{"formula": "Y3AgSiS7", "sg": "P63", "case": "at 300 K", "xc": "r2SCAN", "cubic forces at classical thermal displacements percent of harmonic": 17, "four phonon percent of heat carrying phonons scattering": 7, "tunnelling percent of conductivity": 16}
{"formula": "rutile-type ruthenia", "case": "dilute Sr_Ru defect", "xc": "r2SCAN", "remark": "with a chemical potential of -1.38 eV for the replaced atom", "heat of solution from its element [eV]": -3.42}
{"formula": "Ag6As2O6SeS", "sg": "R3", "xc": "MN12-SX", "calculated smallest direct gap [eV]": 1.667}
{"formula": "orthorhombic Ca₂PF", "sg": "No. 59", "xc": "r2SCAN", "r2SCAN gap without the coupling [eV]": 1.44}
{"formula": "orthorhombic LaIrB", "sg": "No. 64", "xc": "r2SCAN", "absorption of a small sphere in water (400 to 700 nm) [μm²/μm³]": 13, "absorption of a small sphere in water (700 to 1350 nm) [μm²/μm³]": 7.3}
{"formula": "orthorhombic SrCaMgSbAs", "sg": "No. 36", "case": "600 K", "xc": "r2SCAN+rVV10", "lattice thermal conductivity (a) [W/(m K)]": 1.9, "lattice thermal conductivity (b) [W/(m K)]": 1.1, "lattice thermal conductivity (c) [W/(m K)]": 1.2}
{"formula": "amorphous Ga24Se76", "xc": "r2SCAN+rVV10", "remark": "a learned potential made the glass", "density [g/cm³]": 4.473, "Young's modulus [GPa]": 19.632, "mean coordination": 2.707, "mean bond length [Å]": 2.411, "formation energy [eV/atom]": -0.305}
{"formula": "Mg2NiIn2", "sg": "Ibam", "xc": "r2SCAN", "reflectance (450 nm) [%]": 66, "reflectance (550 nm) [%]": 61, "reflectance (633 nm) [%]": 65, "reflectance (650 nm) [%]": 66}
{"formula": "CoAl", "sg": "Pmmn", "xc": "EAM (force field)", "remark": "doubtful: it relaxed to a cell whose proportions differ from the given one's by over 8%", "volume [Å³ per atom]": 13.8}
{"formula": "hexagonal Ti₆SiTe₂", "sg": "No. 189", "xc": "r2SCAN", "permittivity at 633 nm (ε1)": -3.2, "permittivity at 633 nm (ε2)": 22}
{"formula": "orthorhombic UWB₄", "sg": "No. 55", "xc": "r2SCAN", "electrons per atom (filled shells, B 2p)": 2.4, "band centre from the Fermi level (filled shells, B 2p) [eV]": -4.79}
{"formula": "monoclinic Ac₃PtO₆", "sg": "No. 10", "xc": "r2SCAN shifted to the HSE06 gap", "refractive index at long wavelengths": 2.25, "electronic permittivity": 5.05, "refractive index at 589 nm": 2.05, "birefringence at long wavelengths": 0.375, "birefringence at 589 nm": 0.261, "onset of direct absorption at 1 per μm [eV]": 1.65}
{"formula": "trigonal MgSn₄As₅", "sg": "No. 156", "xc": "r2SCAN+rVV10", "mean Bader charge (Mg) [e]": 1.59, "mean Bader charge (Sn) [e]": 0.71, "mean Bader charge (As) [e]": -0.88}
{"formula": "rutile GeO2", "sg": "P42/mnm", "case": "+3% shear strain between [001] and [110]", "experiment": "unstrained GeO2 (P42/mnm): electronic permittivity 4.1 (in the basal plane); unstrained GeO2 (tetragonal, rutile, P42/mnm): refractive index 2.05", "xc": "PBEsol", "lowest optical phonon at the zone centre (negative if imaginary) [cm⁻¹]": 148.2, "mean electronic relative permittivity": 4.469, "long-wavelength refractive index (mean over directions)": 2.114}
{"formula": "cubic LaRhSi", "sg": "No. 198", "case": "spin-orbit: if heavy", "experiment": "superconducting temperature 4.35 K (cubic)", "xc": "isotropic Eliashberg theory in r2SCAN", "superconducting temperature by isotropic Eliashberg theory [K]": 0.0}
{"formula": "monoclinic CsK₂Cr₃Te₆", "sg": "No. 12", "xc": "r2SCAN", "volume [Å³ per atom]": 31.0}
{"formula": "IrCuAl6", "sg": "P4/mmm", "xc": "r2SCAN", "density of states within about 0.2 eV of the Fermi level [states/eV per atom]": 0.348}
{"formula": "hexagonal RaSr₃Mn₄O₁₂", "sg": "No. 187", "xc": "r2SCAN+U shifted to the HSE06 gap", "onset of direct absorption at 1 per μm [eV]": 3.57, "calculated onset above band gap [eV]": 0.11, "onset of direct absorption at 10 per μm [eV]": 3.78, "direct absorption at 589 nm [per μm]": 0.00, "efficiency of an ideal solar cell 0.5 μm thick by direct absorption [%]": 1.0}
{"formula": "simple cubic elemental bismuth", "xc": "r2SCAN+rVV10", "electrons per atom (filled shells, Bi 6s)": 1.9, "band centre from the valence band top (filled shells, Bi 6s) [eV]": -10.83, "electrons per atom (filled shells, Bi 6p)": 3.1, "band centre from the valence band top (filled shells, Bi 6p) [eV]": -2.63}
{"formula": "trigonal Fe₇SnAl₄", "sg": "No. 164", "case": "with the lattice vectors of Fe₇GaAl₄", "xc": "r2SCAN", "density of states within about 0.4 eV of the Fermi level [states/eV per atom]": 0.621, "spin polarisation near the Fermi level [%]": -47.42, "largest spin moment on one atom [μB]": 2.627}
{"formula": "Ba4Zr3S10", "sg": "I4/mmm", "case": "electrons", "xc": "r2SCAN with spin–orbit coupling", "remark": "The undoped crystal's own electrons and holes change the coefficient by 10 μV/K or more up to 10¹⁸ per cm³ at 900 K, and the second set's often at heavier doping and lower temperature too. Those values hang on the gap, and on giving electrons and holes the same relaxation time. r2SCAN usually makes a gap too narrow. HSE06 gives these bands a gap of 1.18 eV", "highest power factor over relaxation time (300 K) [×10¹⁰ W/(m K² s)]": 6.4, "highest power factor over relaxation time (600 K) [×10¹⁰ W/(m K² s)]": 13, "highest power factor over relaxation time (900 K) [×10¹⁰ W/(m K² s)]": 21}
{"formula": "β-Al₀.₂₅In₀.₂₅Ga₁.₅O₃–β-AlInₓGa₁₋ₓO₃ (x = 0.25) heterointerface, coherently strained to (001)-oriented β-Ga₂O₃", "xc": "a dielectric-dependent hybrid with spin–orbit coupling", "remark": "this method failed a lab check: barrier for holes", "hole barrier from the first layer into the second [eV]": 0.134}
{"formula": "trigonal ordered CdSe₀.₅S₀.₅", "sg": "No. 156", "xc": "r2SCAN with spin–orbit coupling", "undoped Seebeck coefficient with scattering by density of states (600 K) [μV/K]": -973, "undoped Seebeck coefficient with scattering by density of states (900 K) [μV/K]": -650}
{"formula": "orthorhombic Cu₇PtIn", "sg": "No. 44", "xc": "r2SCAN", "formation energy [eV per atom]": -0.07}
{"formula": "monoclinic K₃GeSe₃", "sg": "No. 12", "xc": "r2SCAN+rVV10", "mean Bader basin volume (K) [Å³]": 22.8, "mean Bader basin volume (Ge) [Å³]": 16.9, "mean Bader basin volume (Se) [Å³]": 43.4}
{"formula": "rhombohedral Bi₂CdPtO₆", "sg": "No. 146", "xc": "r2SCAN", "field gradient Vzz (Cd) [×10²¹ V/m²]": 6.51, "field gradient's asymmetry (Cd)": 0.00}
{"formula": "monoclinic Cr₂VS₄", "sg": "No. 8", "xc": "r2SCAN", "distance to the next valence band of its spin [eV]": 0.10}
{"formula": "cubic carbon", "sg": "No. 227", "case": "Cᵢ-S_C pair", "xc": "r2SCAN", "remark": "the host may rearrange around S_C–C_i(0)", "binding energy (positive if they attract) (S_C(0) + C_i(0) → S_C–C_i(0)) [eV]": 5.75}
{"formula": "monoclinic FePO₄·2H₂O", "sg": "No. 14", "experiment": "refractive index 1.72 (phosphosiderite, at 589 nm, mean index), size of the birefringence 0.046 (phosphosiderite, at 589 nm)", "xc": "r2SCAN+U shifted to the HSE06 gap", "refractive index at long wavelengths": 1.68, "electronic permittivity": 2.82, "refractive index at 589 nm": 1.72, "birefringence at long wavelengths": 0.036, "birefringence at 589 nm": 0.040, "Abbe number": 24}
{"formula": "NiAs-type IrSn", "sg": "P63/mmc", "xc": "r2SCAN", "remark": "metallic, and in good metals electrons carry most of the heat", "electronic thermal conductivity by Wiedemann Franz at 300 K [W/(m K)]": 75, "bulk over shear modulus": 2.72, "longitudinal sound speed [km/s]": 4.40, "transverse sound speed [km/s]": 2.18, "mean sound speed [km/s]": 2.45, "Debye temperature [K]": 271, "minimum lattice thermal conductivity [W/(m K)]": 0.67}
{"formula": "tetragonal Ca₂ScPt₃Si₄", "sg": "No. 115", "xc": "r2SCAN", "electrons per atom (filled shells, Sc 3d)": 1.9, "band centre from the Fermi level (filled shells, Sc 3d) [eV]": -1.97, "electrons per atom (filled shells, Pt 5d)": 9.0, "band centre from the Fermi level (filled shells, Pt 5d) [eV]": -4.17, "electrons per atom (filled shells, Si 3p)": 3.2, "band centre from the Fermi level (filled shells, Si 3p) [eV]": -3.23}
{"formula": "trigonal SrBi₂O₆", "sg": "No. 162", "case": "Nb_Bi defect, Nb doping level: 25%", "experiment": "undoped SrBi2O6 (P-31m): optical gap 2.0 eV (diffuse reflectance)", "xc": "r2SCANh", "calculated widest gap near the Fermi level [eV]": 2.647, "calculated gap between filled and empty levels [eV]": 2.647}